According to an independent-particle absorption spectrum (r2SCAN+U, shifted to HSE06's gap), β-BiFeO3 (Pnma) (gap: HSE06, wavelength: 496, thickness: 200) has a calculated blueshift of the optical absorption onset from the electronic band gap of 0.21 eV, a 496 nm refractive index of 2.85 and a birefringence at a wavelength of 496 nm of 0.042. Experimentally, BiFeO3 (R3c) has a refractive index of 2.91 (at 1550 nm, 298 K, polycrystalline film, spectroscopic ellipsometry). Experimentally, BiFeO3 (R3c) has a size of the birefringence of 0.34 (at 550 nm, optically negative, 297 K, retardation measured on an oblique cut).